First-principles data

Task: estimate the MACE-MPA-0 (machine-learned potential) result for BaCaCu2Si2 in P-3m1.
Answer: wavenumber of the lowest-lying optical phonon at the Brillouin zone centre (negative if imaginary) 78.60 cm⁻¹

Task: estimate the r2SCAN+rVV10 result for CsReCl6 in #148.
Answer: average Cs Bader charge 0.89 e, average Re Bader charge 1.99 e and average Cl Bader charge -0.48 e

Task: estimate the HISS result for LaYCu4Si4 in #65.
Answer: V/N 16.4 A^3/atom

Q: What does DFT (r2SCAN) give for a random mixed crystal of Nb0.25V0.75Pt2 in #71?
A: The mixing enthalpy ΔH_mix is 4.6 meV atom⁻¹, the regular solution parameter Ω is 0.073 eV per shared site, the theoretical density is 16.8 g cm⁻³ and the (V − V_Vegard)/V_Vegard is 0.1 %.

Task: estimate the DFT-PBEsol result for Sc-site Lu (next to 1 Fe, 6 Sc and 7 Zn) in Sc6FeZn5 in #12 (1 in 12).
Answer: electronic DOS in a window of about ±0.4 eV centered on the Fermi energy 0.696 states/eV per atom

Task: estimate the r2SCAN+rVV10 result for Rb4OI in #63.
Answer: V/N 43.2 A^3/atom

Task: estimate the r2SCAN, from the optical spectrum result for ErCdGa in P-62m.
Answer: free-carrier plasma frequency ω_p 1.79 eV

Task: estimate the DFT (r2SCAN) result for Ag2Nb2(P2O7)3 in #176.
Answer: E_f -2.27 eV atom⁻¹

Task: estimate the DFT (r2SCAN) result for La3Rh2Zn in #123.
Answer: DOS at the Fermi level 0.59 per eV per atom

Task: estimate the r2SCAN+rVV10 result for Rb5O2Br in #63.
Answer: electric field gradient (EFG) V_zz at oxygen nuclei -1.22 ×10²¹ V/m², O quadrupolar asymmetry parameter η_Q 0.73, O quadrupolar coupling constant C_Q (absolute value) 0.757 MHz, highest ν_NQR(O) 0.209 MHz, electric field gradient (EFG) V_zz at bromine nuclei -1.67 ×10²¹ V/m² and Br quadrupolar asymmetry parameter η_Q 0.83

Q: What does DFT (r2SCAN) give for KNaCuP in #11?
A: The electron effective mass along b is 0.13 m0, the out-of-plane (⊥ ab) electron effective mass m* is 0.78 m0 and the a-axis electron effective mass is 0.95 m0.

Task: estimate the hybrid DFT (HSE06) result for MgZn7Se8 in F-43m.
Answer: bandgap calculated with spin–orbit coupling (SOC) 2.28 eV, theoretical density 4.91 g cm⁻³ and energy above the lowest-energy combination of other phases 8 meV atom⁻¹

Task: estimate the r2SCAN+rVV10 result for P-6m2 WN(10-10) on Im-3m Nb(100).
Answer: work of separation 4.05 J m⁻², d_min (film–substrate) 2.07 Å and contact potential difference (CPD) 1.49 eV

Task: estimate the DFT (r2SCAN) result for AgZnIn in #156.
Answer: DOS at the Fermi level 0.33 per eV per atom

Task: estimate the SevenNet-0 (machine-learned potential) result for Al2GeSe in #122.
Answer: wavenumber of the lowest-lying optical phonon at the Brillouin zone centre (negative if imaginary) 76.95 cm⁻¹

Task: estimate the r2SCAN+rVV10 result for B5H9 in I4mm.
Answer: average B Bader charge 1.08 e and average H Bader charge -0.60 e

Q: What does r2SCAN+rVV10 shifted to the HSE06 gap give for Cu2HgI3Br in #8?
A: The 589 nm refractive index along an indicatrix axis inclined at 26° to a is 2.53, the principal index of refraction at λ = 589 nm with vibration direction 59° from c is 2.74 and the refractive index for 589 nm light polarised parallel to the b-axis is 2.79.

Task: estimate the hybrid DFT (HSE06) result for ZrNbFe2P2 in #31 (+3% shear strain between [001] and [010]).
Answer: calculated bandgap energy 0.00 eV

Task: estimate the DFT (r2SCAN) result for Ti4O5 in #87 (-1% biaxial strain in the (001) plane).
Answer: ε_zz (z normal to the (001) plane) 0.444 %

Task: estimate the DFT (r2SCAN) result for Ti3Ag2 in I4/mmm (remark: metallic, and in good metals electrons carry most of the heat).
Answer: K/μ 3.31, longitudinal sound velocity v_L 4.87 km/s, transverse acoustic velocity 2.26 km/s, v_m 2.54 km/s, Θ_D 294 K and amorphous limit of the lattice thermal conductivity 0.79 W/mK

Q: What does DFT (r2SCAN) give for Ca2Si3O8 in C2/m?
A: The theoretical density is 3.60 g cm⁻³, the energy above the lowest-energy combination of other phases is 159 meV atom⁻¹ and the E_coh per atom is 6.20 eV atom⁻¹.

Experiment gives Li (Im-3m) a bulk modulus of 11.6 GPa (experimental value quoted from Kittel's table).
Task: estimate the DFT (r2SCAN) result for Li in Fm-3m.
Answer: compression modulus 13 GPa

Q: What does DFT-PBEsol give for TiSn4O10 in #136 (temperature: 300)?
A: The κ_lat,c (300 K, BTE, PBEsol) is 18.47 W/mK.

Task: estimate the r2SCAN+rVV10 result for Tl3La2AcTe6 in #12.
Answer: shortest La–Te distance 3.24 Å, shortest Ac–Te distance 3.31 Å and shortest Tl–Te distance 3.44 Å